According to HSE06 hybrid DFT, La₂PuO₆ (space group No. 71) has a theoretical band gap Eg of 1.79 eV. Experiment gives Nb3Sb (A15, Pm-3n) at ambient pressure a band gap of 0 eV (a metal, no gap). At the HSE06 hybrid DFT level, Nb₃Sb (space group No. 223) (pressurized to 2 GPa) shows a theoretical band gap Eg of 0.00 eV. At the HSE06 hybrid DFT level, SrMoON2 (space group P21/c) shows a theoretical band gap Eg of 1.49 eV. At the PBEsol+DMFT level, MgZrCoIn (space group No. 216) (with the lattice vectors of MgZrIrIn) shows a theoretical band gap Eg of 0.26 eV. According to r2SCAN+U, Ba₂PuPoO₆ (space group No. 2) has a theoretical band gap Eg of 1.20 eV. According to HSE06 hybrid DFT, Cd₄ZnF₁₀ (space group No. 166) has a theoretical band gap Eg of 4.97 eV. At the BLYP level, Ti6Al3C2N (space group Cm) shows a theoretical band gap Eg of 0.00 eV. According to HSE06 hybrid DFT, TiMnPtIn (space group No. 216) (remark: doubtful) has a theoretical band gap Eg of 0.00 eV. At the r2SCAN meta-GGA level, Hf₂TaSe₃Te₃ (space group No. 156) (biaxial ε∥ = -4.5%, (0001) plane) shows a theoretical band gap Eg of 0.00 eV. At the r2SCAN+rVV10 level, C₆H₁₀O₂S (space group No. 62) shows a theoretical band gap Eg of 4.82 eV. In the lab, CdMnTe2 (alloy, F-43m) shows a band gap of 2.1 eV (293 K, optical absorption edge). At the PBEsol+U level, CdMnTe2 (space group R3m) (remark: not the ground state) shows a theoretical band gap Eg of 0.63 eV. At the HSE06 hybrid DFT level, Fe2Si (space group P-3m1) (no spin) (remark: doubtful) shows a theoretical band gap Eg of 1.26 eV.